Calculated properties

Rb3GaO3 (space group C2/m, #12)
functional: r2SCAN
CV at 50 K: 60.2 J/(mol K)
CV at 100 K: 101.5 J/(mol K)
CV at 200 K: 137.2 J/(mol K)
CV at 298 K: 153.3 J/(mol K)
CV at 600 K: 168.0 J/(mol K)
CV at 1000 K: 172.2 J/(mol K)

thiospinel Ni2CoS4 (space group Fd-3m, #227)
functional: r2SCAN
CV at 50 K: 20.3 J/(mol K)
CV at 100 K: 72.8 J/(mol K)
CV at 200 K: 133.7 J/(mol K)
CV at 298 K: 154.0 J/(mol K)
CV at 600 K: 169.4 J/(mol K)
CV at 1000 K: 172.9 J/(mol K)

L10 FeNi (space group P4/mmm)
functional: r2SCAN
CV at 50 K: 7.6 J/(mol K)
CV at 100 K: 25.6 J/(mol K)
CV at 200 K: 41.2 J/(mol K)
CV at 298 K: 45.6 J/(mol K)
CV at 600 K: 48.8 J/(mol K)
CV at 1000 K: 49.4 J/(mol K)

SrIrTeO6 (space group P-31c, #163)
functional: r2SCAN
CV at 50 K: 30.6 J/(mol K)
CV at 100 K: 72.0 J/(mol K)
CV at 200 K: 132.3 J/(mol K)
CV at 298 K: 168.3 J/(mol K)
CV at 600 K: 207.0 J/(mol K)
CV at 1000 K: 217.8 J/(mol K)

InSbTe2 (space group R3m, #160)
functional: r²SCAN+rVV10
CV at 50 K: 68.0 J/(mol K)
CV at 100 K: 89.6 J/(mol K)
CV at 200 K: 97.2 J/(mol K)
CV at 298 K: 98.4 J/(mol K)
CV at 600 K: 99.6 J/(mol K)
CV at 1000 K: 99.6 J/(mol K)

RuBi4I2 (space group I4/m)
functional: r²SCAN+rVV10
CV at 50 K: 107.1 J/(mol K)
CV at 100 K: 147.7 J/(mol K)
CV at 200 K: 166.6 J/(mol K)
CV at 298 K: 170.8 J/(mol K)
CV at 600 K: 173.6 J/(mol K)
CV at 1000 K: 174.3 J/(mol K)

Ti8CN7 (space group Fm-3m)
functional: r2SCAN
CV at 50 K: 13 J/(mol K)
CV at 100 K: 82 J/(mol K)
CV at 200 K: 213 J/(mol K)
CV at 298 K: 290 J/(mol K)
CV at 600 K: 365 J/(mol K)
CV at 1000 K: 387 J/(mol K)

Pd2Te3 (space group P-3m1)
functional: r²SCAN+rVV10
CV at 50 K: 59.5 J/(mol K)
CV at 100 K: 100.0 J/(mol K)
CV at 200 K: 117.5 J/(mol K)
CV at 298 K: 121.5 J/(mol K)
CV at 600 K: 124.0 J/(mol K)
CV at 1000 K: 124.5 J/(mol K)

CaTm2S4 (space group Pnma, #62)
functional: r2SCAN
CV at 50 K: 41.3 J/(mol K)
CV at 100 K: 98.7 J/(mol K)
CV at 200 K: 147.7 J/(mol K)
CV at 298 K: 161.0 J/(mol K)
CV at 600 K: 171.5 J/(mol K)
CV at 1000 K: 173.6 J/(mol K)

EuSnTeO6 (space group P312, #149)
functional: r2SCAN
CV at 50 K: 34.2 J/(mol K)
CV at 100 K: 75.6 J/(mol K)
CV at 200 K: 139.5 J/(mol K)
CV at 298 K: 174.6 J/(mol K)
CV at 600 K: 209.7 J/(mol K)
CV at 1000 K: 218.7 J/(mol K)

pyrochlore yttrium hafnate (Y2Hf2O7) (space group Fd-3m, #227)
functional: r2SCAN
CV at 50 K: 46 J/(mol K)
CV at 100 K: 103 J/(mol K)
CV at 200 K: 179 J/(mol K)
CV at 298 K: 218 J/(mol K)
CV at 600 K: 256 J/(mol K)
CV at 1000 K: 267 J/(mol K)

TiGeO4 (space group Cmmm)
functional: r2SCAN
CV at 50 K: 7.2 J/(mol K)
CV at 100 K: 31.8 J/(mol K)
CV at 200 K: 78.6 J/(mol K)
CV at 298 K: 106.2 J/(mol K)
CV at 600 K: 136.2 J/(mol K)
CV at 1000 K: 144.6 J/(mol K)

α-gallium germanium telluride (GaGeTe)
functional: r²SCAN+rVV10
CV at 50 K: 27.3 J/(mol K)
CV at 100 K: 49.8 J/(mol K)
CV at 200 K: 66.3 J/(mol K)
CV at 298 K: 70.8 J/(mol K)
CV at 600 K: 73.8 J/(mol K)
CV at 1000 K: 74.4 J/(mol K)

aluminium niobate (AlNbO4) (space group Pbcn, #60)
functional: r2SCAN
CV at 50 K: 6.6 J/(mol K)
CV at 100 K: 28.2 J/(mol K)
CV at 200 K: 76.2 J/(mol K)
CV at 298 K: 105.0 J/(mol K)
CV at 600 K: 135.6 J/(mol K)
CV at 1000 K: 144.0 J/(mol K)
observed: AlNbO4 (C2/m): heat capacity = 98.88 J/(mol K) (polycrystal, 273 K, DSC)

brownmillerite Ca2Cr2O5
functional: r²SCAN+U
CV at 50 K: 20.7 J/(mol K)
CV at 100 K: 70.2 J/(mol K)
CV at 200 K: 141.3 J/(mol K)
CV at 298 K: 175.5 J/(mol K)
CV at 600 K: 209.7 J/(mol K)
CV at 1000 K: 218.7 J/(mol K)

CeCr2Al20 (space group Fd-3m)
functional: r2SCAN
CV at 50 K: 74 J/(mol K)
CV at 100 K: 253 J/(mol K)
CV at 200 K: 446 J/(mol K)
CV at 298 K: 508 J/(mol K)
CV at 600 K: 557 J/(mol K)
CV at 1000 K: 568 J/(mol K)